First-principles data

| compound | space group | system | method | remark | result | experiment |
|---|---|---|---|---|---|---|
| Sc6GaS4 | Cmcm, no. 63 | - | r2SCAN+rVV10 | - | D_calc 3.78 g/cm3; signed distance to the hull of all other phases (positive above) -6 meV atom⁻¹; cohesive energy E_c 5.43 eV/atom; N(E_F) 0.52 per eV per atom | - |
| ordered In0.75Ga0.25Te | I-42m, no. 121 | (100) surface | r2SCAN+rVV10 | - | γ_surf 0.3 J/m2 | - |
| Co1.5Ni0.5MnSn | Fm-3m, no. 225 | random-alloy phase | DFT (r2SCAN) | - | mean first-shell distance R for Co–Mn pairs 2.59 Å; mean first-shell distance R for Co–Sn pairs 2.59 Å; mean first-shell distance R for Ni–Mn pairs 2.61 Å; mean first-shell distance R for Ni–Sn pairs 2.61 Å | - |
| an amorphous solid of 100.0% C by atoms, at 3.4 g/cm³ | - | - | r2SCAN+rVV10 | a learned potential made the glass; the glass is under strong stress; this method failed its lab check; its conductivities tend to be low | κ_AF(600 K) 4.52 W m⁻¹ K⁻¹ | - |
| Ba2SiS4 (barium orthothiosilicate) | P21/m, no. 11 | - | r2SCAN+rVV10 shifted to the HSE06 gap | - | n_∞ 2.16; high-frequency dielectric constant 4.69; refractive index at 589 nm 2.24; static electronic birefringence 0.038; optical birefringence at 589 nm 0.041; Abbe value 22 | - |
| CaCrSi4O10 | P4/ncc, no. 130 | T = 300 K | r2SCAN+U | - | κ_ph ∥ c 1.0 W m⁻¹ K⁻¹ | - |
| Ag2MnGeTe4 | I-42m, no. 121 | T = 300 K | r2SCAN+rVV10 | - | lattice thermal conductivity along the a axis 1.1 W m⁻¹ K⁻¹; lattice thermal conductivity along the b axis 1.1 W m⁻¹ K⁻¹; κ_ph ∥ c 0.77 W m⁻¹ K⁻¹ | - |
| Al2Se2S | Imm2, no. 44 | T = 300 K | r2SCAN+rVV10 | - | lattice thermal conductivity along the a axis 20 W m⁻¹ K⁻¹; lattice thermal conductivity along the b axis 10 W m⁻¹ K⁻¹; κ_ph ∥ c 8.9 W m⁻¹ K⁻¹ | - |
| Ga6N2P2SbAs | P1, no. 1 | - | PET-MAD-S 1.6 (machine-learned potential) | - | wavenumber of the lowest-lying optical phonon at the Brillouin zone centre (negative if imaginary) 71.59 1/cm | - |
| ordered HfS0.5Se1.5 | P3m1, no. 156 | - | r2SCAN+D3(BJ) | - | volume per atom 24 Å3/atom | - |
| Y3Ir2Si3 | Cmcm, no. 63 | - | DFT (r2SCAN) | - | optical dielectric constant (real part, 633 nm) 4.9; imaginary part of the dielectric function at 633 nm 15 | - |
| Rb2KMn2F7 | I4/mmm, no. 139 | - | r2SCAN+U shifted to the HSE06 gap | - | n_∞ 1.47; high-frequency dielectric constant 2.17; refractive index at 589 nm 1.48; static electronic birefringence 0.001; optical birefringence at 589 nm 0.001; Abbe value 78 | - |
| ScGaAl | Pnma | - | DFT (r2SCAN) | - | average interband ε₂ between 800 and 2500 nm 34 | - |
| CaAg2ZrF8 | I-4, no. 82 | (112) surface, outermost layer F, subsurface F and F and, on the other side, outermost layer 3 F, subsurface CaAg2ZrF | DFT (r2SCAN) | - | average surface formation energy 0.30 J/m2; mean surface stress (f_xx + f_yy)/2 (tension positive) 0.8 N/m | - |
| CaHg(CO3)2 | R-3 | - | hybrid DFT (HSE06) | - | calculated E_gap 3.8 eV | - |
| CaIr2P2 | P3221 | Ge on P's site, in the growth that favours it most | r2SCAN with HSE06 band edges | - | defect formation energy at mid-gap 0.22 eV | - |
| BaSrCa2Sb2O | I4mm | at 300 K | r2SCAN+rVV10 | - | size of cubic forces relative to harmonic forces in per cent for classical thermal motion 16; percentage of the inverse lifetime of heat-carrying phonons due to four-phonon collisions 8; 100 × κ_C/(κ_P + κ_C) 3 | - |
| LaAlBr6 | Fm-3m, no. 225 | - | G0W0+BSE | doubtful | exciton binding energy (lowest direct state) 0.776 eV; real part of the complex refractive index at 589 nm with excitonic effects 1.798 | - |
| TlSO3Cl | R-3m | - | r2SCAN shifted to the HSE06 gap | - | ordinary index n_o at 589 nm (E ⊥ c) 1.83; refractive index along the c axis at 589 nm 1.96 | - |
| MnRu3 | Pmmn, no. 59 | - | DFT (r2SCAN) | - | formation energy 0.0 eV/atom | - |
| ZnIn2O2Se2 | C2, no. 5 | - | SevenNet-0 (machine-learned potential) | without LO-TO splitting | ω_max(Γ) 437 1/cm | - |
| GdScS3 | Pnma, no. 62 | - | r2SCAN+D3 | - | calculated lowest direct bandgap 2.08 eV | band gap = 2.1 eV (optical band gap) |
| YVB4 | P6/mmm, no. 191 | - | PET-OMAD-S (machine-learned potential) | - | formation energy -0.7 eV/atom | - |
| 4H-carborundum | - | carbon–silicon defect pair (C_{i}–Si_{C}) | hybrid DFT (HSE06) | Si_C–C_i(+4) has rearranged away from the named sites; Si_C–C_i(+4) may not be converged; shallow levels aren't counted | most positive stable net charge 4 e | - |
| Fe3Ge | Pm-3m | +1.6% biaxial strain in the (001) plane, other dimensions held | SevenNet-l3i5 (machine-learned potential) | without LO-TO splitting | ω_max(Γ) 200 1/cm | - |
| ScNbAs | Pnma, no. 62 | - | DFT (r2SCAN) | - | avg. Bader charge (Sc) 1.46 e; avg. Bader charge (Nb) 0.25 e; avg. Bader charge (As) -1.71 e | - |
| SrLa2Te2F4 | I4/mmm, no. 139 | uniaxial [001] strain of +1% | DFT-PBEsol | - | electron band mass 0.43 m0 | - |
| Ru2Ni | Cmcm, no. 63 | - | hybrid DFT (HSE06) | - | formation energy 0.2 eV/atom | - |
| Y8MnIn3 | P63mc, no. 186 | - | DFT (r2SCAN) | - | electric field gradient (EFG) V_zz at manganese nuclei 2.69 ×10²¹ V/m²; EFG asymmetry parameter η at the Mn site 0.00; unsigned quadrupole coupling constant (QCC) of Mn 21.4 MHz; highest ν_NQR(Mn) 6.43 MHz; electric field gradient (EFG) V_zz at indium nuclei 3.94 ×10²¹ V/m²; EFG asymmetry parameter η at the In site 0.33 | - |
| ZnAlSbTe | Pmn21, no. 31 | - | r2SCANh | - | formation energy -0.5 eV/atom | - |
| Sr2RuRhO6 | R-3, no. 148 | - | hybrid DFT (HSE06) | - | highest spin magnetic moment among all atomic sites 2.015 μ_B | - |
| ScTi3O6 | C2/m | - | r2SCAN+U | - | largest local moment 0.63 μ_B; μ_0M 0.00 T | - |